{"compound": "SnTa4Se8", "space_group": "P63/mmc", "method": "r²SCAN", "product of resistivity and electron mean free path along the least favourable axis [×10⁻¹⁶ Ω m²]": 214}
{"compound": "Pd4LaSi12", "space_group": "Im-3", "method": "r²SCAN", "stiffness coefficient c11 [GPa]": 153, "stiffness coefficient c12 [GPa]": 110, "stiffness coefficient c44 [GPa]": 3.2}
{"compound": "ZnCa5O6", "space_group": "C2/m", "method": "vdW-DF3-opt2", "directionally averaged hole effective mass (harmonic mean) [mₑ]": 1.129}
{"compound": "InAg2Ca", "space_group": "Fm-3m", "system": "on the lattice of YAg2In", "method": "r²SCAN", "remark": "doubtful", "average Fermi velocity [10⁵ m/s]": 8.308}
{"compound": "Al6Ca5", "space_group": "Cmmm", "method": "r2SCAN+rVV10", "mean atomic volume [Å³ per atom]": 25.8}
{"compound": "Al3GaN3P", "space_group": "Cm", "method": "r2SCAN+D3(BJ)-ATM", "formation energy from the elements [eV/atom]": -0.94}
{"compound": "C4N5O3", "space_group": "P-1", "system": "at 4.5 GPa", "method": "rVV10", "mean atomic volume [Å³ per atom]": 10.0}
{"compound": "Bi2Pt4Ti3Sb2", "space_group": "I-42m", "system": "(1 0 1) facet, a half layer of Bi termination above Pt, from the bulk band edges", "method": "HSE06", "CBM depth below vacuum [eV]": 3.64}
{"compound": "Ba2Y3S6", "space_group": "C2/m", "method": "r2SCAN+rVV10", "absorption cross section per unit volume of a small sphere in water from 400 to 700 nm [μm²/μm³]": 1.3, "absorption cross section per unit volume of a small sphere in water from 700 to 1350 nm [μm²/μm³]": 12}
{"compound": "H-phase AlTi2N", "system": "inner-shell 1s electrons of N atoms, reference: TiN, in space group 225", "method": "r²SCAN", "binding energy EB (EF = 0) [eV]": 397.35, "core-level binding energy shift [eV]": 0.18, "core-level binding energy shift due to initial-state effects [eV]": 0.04, "final-state contribution to the core-level shift [eV]": 0.14}
{"compound": "Lu3N2", "space_group": "P-3m1", "method": "HSE06", "calculated Eg [eV]": 0.00}
{"compound": "TlPO3", "space_group": "P21/c", "system": "holes", "method": "r2SCAN with spin–orbit coupling", "thermoelectric power at 600 K and a carrier density of 1e+18 cm⁻³ [μV/K]": 804, "thermoelectric power at 600 K and a carrier density of 1e+19 cm⁻³ [μV/K]": 605, "thermoelectric power at 600 K and a carrier density of 1e+20 cm⁻³ [μV/K]": 407, "thermoelectric power at 600 K and a carrier density of 1e+21 cm⁻³ [μV/K]": 214}
{"compound": "Co2Re5P12", "space_group": "Pnnm", "method": "r²SCAN", "electronic density of states N(EF) with SO coupling [per eV per atom]": 0.25}
{"compound": "Sr3Ca2P3", "space_group": "P63/mcm", "method": "r2SCAN+rVV10", "bulk modulus divided by modulus of rigidity": 1.68, "speed of sound (longitudinal) [km s⁻¹]": 4.98, "shear-wave speed cs [km s⁻¹]": 2.87, "average elastic wave velocity vm [km s⁻¹]": 3.18, "Debye temperature [K]": 315, "minimum lattice thermal conductivity [W m-1 K-1]": 0.66}
{"compound": "PuRb2S3", "space_group": "C2/m", "method": "r2SCAN+rVV10", "saturation magnetic polarisation Js [T]": 0.26}
{"compound": "Li2Te", "space_group": "P63/mmc", "method": "r²SCAN", "lowest ω_opt(Γ) (< 0 if imaginary) [cm^-1]": 58.95}
{"compound": "Y3MoO6", "space_group": "R-3", "system": "at 600 K", "method": "r2SCAN+U", "median phonon MFP for thermal transport [nm]": 46, "κ-weighted median phonon speed [km s⁻¹]": 3.2, "median lifetime of heat-carrying phonons [ps]": 13}
{"compound": "Rh7Y3As4", "space_group": "C2/m", "method": "r²SCAN", "ε1 at 633 nm": 2.4, "optical dielectric constant (imaginary part, 633 nm)": 23}
{"compound": "PdLa2Mg2", "space_group": "I4/mmm", "system": "+3% biaxial strain in the (001) plane", "method": "r²SCAN", "lowest ω_opt(Γ) (< 0 if imaginary) [cm^-1]": 48.48}
{"compound": "In3Pd2", "space_group": "P-3m1", "method": "r²SCAN", "electronic density of states near the Fermi level (within about 0.2 eV) [states/eV per atom]": 0.269}
{"compound": "BiF5", "space_group": "I4/m", "system": "self-trapped hole", "method": "r2SCAN+rVV10", "polaron stabilization energy [eV]": 1.24, "height of the level above the top of the valence band [eV]": 3.09, "lattice distortion energy [eV]": 1.85}
{"compound": "V2CGe", "space_group": "R3m", "method": "RPA@r2SCAN", "formation energy from the elements [eV/atom]": -0.49}
{"compound": "ZnCo4V3", "space_group": "R-3m", "method": "MACE-MPA-0 (machine-learned potential)", "bulk elastic modulus [GPa]": 174}
{"compound": "HfNi4Ga", "space_group": "F-43m", "method": "r²SCAN", "hafnium electric field gradient (Vzz) [×10²¹ V/m²]": 0.00, "nickel electric field gradient (Vzz) [×10²¹ V/m²]": -5.33, "ηQ(Ni)": 0.00, "abs(CQ) for Ni [MHz]": 20.9, "maximum nickel nuclear quadrupole resonance (NQR) frequency [MHz]": 10.4, "gallium electric field gradient (Vzz) [×10²¹ V/m²]": 0.00}
{"compound": "Zn5HgS5Se", "space_group": "P3m1", "method": "LDA", "electron effective mass m* [mₑ]": 0.14}
{"compound": "Cs2SeCl4", "space_group": "I4/mmm", "method": "r2SCAN+rVV10", "splitting of the top two valence bands [eV]": 1.08}
{"compound": "monolayer ZrS3/TiN(100) interface", "method": "r2SCAN+rVV10 with HSE06 band edges", "remark": "the sheet didn't stay whole; this method failed a lab check: a barrier's change between two contacts, against spectra", "Ec − EF at the interface [eV]": 0.525, "EF − Ev at the interface [eV]": 1.50}
{"compound": "(O2)RhF6", "space_group": "P-1", "method": "r2SCAN+rVV10", "stiffness coefficient c44 [GPa]": 7.1, "stiffness coefficient c55 [GPa]": 7.7, "stiffness coefficient c66 [GPa]": 8.2, "stiffness coefficient c16 [GPa]": -2.8}
{"compound": "Zr8C3P2N3", "space_group": "P-3m1", "method": "r²SCAN", "stiffness coefficient c11 [GPa]": 378, "stiffness coefficient c12 [GPa]": 113, "stiffness coefficient c13 [GPa]": 131, "stiffness coefficient c33 [GPa]": 397, "stiffness coefficient c44 [GPa]": 162, "stiffness coefficient c14 [GPa]": 1.4}
{"compound": "RuSrNaO4", "space_group": "I4mm", "method": "HSE06", "calculated minimum direct band gap [eV]": 1.91}
{"compound": "Sn2In2Te5", "space_group": "C2/m", "method": "r2SCAN+rVV10", "stiffness coefficient c11 [GPa]": 43.2, "stiffness coefficient c12 [GPa]": 22.5, "stiffness coefficient c13 [GPa]": 23.4, "stiffness coefficient c22 [GPa]": 50.3, "stiffness coefficient c23 [GPa]": 16.7, "stiffness coefficient c33 [GPa]": 39.6}
{"compound": "NaTl-type InLi", "method": "r²SCAN", "mean atomic volume [Å³ per atom]": 19.9, "measured": "volume 19.53 Å³/atom (diffraction)"}